Computed values

## scheelite-type barium tungstate (I4$_{1}$/a)
hybrid DFT (HSE06) results
theoretical band gap: 6.3 eV

## niobium iron antimonide half-Heusler, at 12 GPa
hybrid DFT (HSE06) results
theoretical band gap: 1.2 eV
measured: NbFeSb (F-43m) at ambient pressure: band gap = 0.41 eV (room-temperature FTIR reflectance)

## ordered Hf$_{0.75}$Zr$_{0.25}$O$_{2}$ (Amm2), +1.12% shear strain between [010] and [100]
DFT (PBE) results
theoretical band gap: 4.4 eV

## LiI (P63mc)
GW (G0W0@PBE) results
theoretical band gap: 6.3 eV
measured: LiI (P63mc): optical gap = 6.12 eV (film, exciton spectrum)

## As1 K1 S1 Se1 (P1)
hybrid DFT (HSE06) results
theoretical band gap: 2.0 eV

## In1 Mn1 Pd2 (Fm$\bar{3}$m)
DFT (r2SCAN) results
theoretical band gap: 0.0 eV

## Bi1 O3 Sb1 (P4$_{1}$)
DFT (PBEsol) results
theoretical band gap: 2.0 eV

## alpha-lithium magnesium nitride (F$\bar{4}$3m)
GW (G0W0@PBE) results
theoretical band gap: 3.6 eV
measured: LiMgN (alloy, Fm-3m): band gap = 3.2 eV (photoacoustic spectroscopy)

## CuPt-ordered In$_{0.5}$Al$_{0.5}$P
HSE06@PBE results
theoretical band gap: 2.1 eV
measured: In0.5Al0.5P (alloy, F-43m): smallest direct gap = 2.61 eV (film, 6e+17 carriers per cm³, p-type cladding layer in laser structure, photoreflectance)

## Ca1 Hg1 O2 (R$\bar{3}$m)
hybrid DFT (HSE06) results
theoretical band gap: 3.8 eV

## GaAlSb2 (P-4m2)
HSE06@PBE results
theoretical band gap: 1.0 eV

## B2 YZn (Pm$\bar{3}$m), +1% biaxial strain in the (001) plane
AM05 results
theoretical band gap: 0.0 eV
measured: unstrained YZn (Pm-3m): band gap = 0 eV (a metal, no gap)